What is the first ionization potential of lutetium? It is 5.43 eV. The first ionization potential of hafnium is 6.83 eV. Tantalum has a first ionization potential of 7.55 eV. Tungsten's first ionization potential is 7.86 eV.